In experiments on GaP (F-43m), the volume is 20.24 Å³/atom (diffraction). We ran DFT (LDA) on rock-salt gallium(III) phosphide and found that its atomic volume is 16 Å³ per atom.

When RbIrF5 in C2/c is calculated with DFT-HSE06, the theoretical band gap is 2.5 eV.